First-principles data

Compound & Symmetry & System & Method & Remark & ω_max(Γ) [cm^-1] & expt. \\
\hline
B4 MgSe & - & - & GGA-PBEsol & without LO-TO splitting & 289 & - \\
tetragonal YC₂ & - & - & GGA-PBEsol & without LO-TO splitting & 1647 & - \\
α-Li₂O & - & at p = 2 GPa & GGA-PBEsol & without LO-TO splitting & 551 & Li2O (antifluorite, Fm-3m) at ambient pressure: highest zone-centre phonon = 520 cm⁻¹ (powder, Raman spectroscopy) \\
3C-GaP & - & - & GGA-PBEsol & without LO-TO splitting & 357 & highest zone-centre phonon = 365 cm⁻¹ (zincblende, quoted experimental phonon frequency) \\
hcp Ru & - & at p = 6 GPa & EAM (force field) & without LO-TO splitting & 311 & - \\
B2 ZrRu & Pm-3m & - & MACE-MPA-0 (machine-learned potential) & without LO-TO splitting & 162 & - \\
Rb₂Sr(O₂)₂ & I4̄2d, tetragonal & - & r²SCAN & without LO-TO splitting & 829 & - \\
K₂WSe₄ & Pnma, orthorhombic & - & r²SCAN+rVV10 & without LO-TO splitting & 330 & - \\
Al₃N₂P & P3m1, trigonal & - & GGA-PBEsol & without LO-TO splitting & 691 & - \\
HfTa2C3 & I4/mmm & - & PET-OMAD-S (machine-learned potential) & without LO-TO splitting & 662 & - \\
IrSbTe & P2₁3, cubic & - & r²SCAN+rVV10 & without LO-TO splitting & 210 & - \\
CuAu-ordered GaAlN2 & P-4m2 & - & PET-OMat-S (machine-learned potential) & without LO-TO splitting & 672 & - \\
rhombohedral Zn₃B₇O₁₃Cl boracite & - & - & r²SCAN+rVV10 & without LO-TO splitting & 1392 & - \\
NiAs-type NiSb & - & uniaxial strain ε = -3% along [0001] & GGA-PBEsol & without LO-TO splitting & 299 & - \\
HgCdS₂ & P3m1, trigonal & - & GGA-PBEsol & without LO-TO splitting & 290 & - \\
LiNO₃ & R3̄c, rhombohedral & - & GGA-PBEsol & without LO-TO splitting & 1410 & highest zone-centre phonon = 1385 cm⁻¹ (single crystal, polarized Raman spectroscopy) \\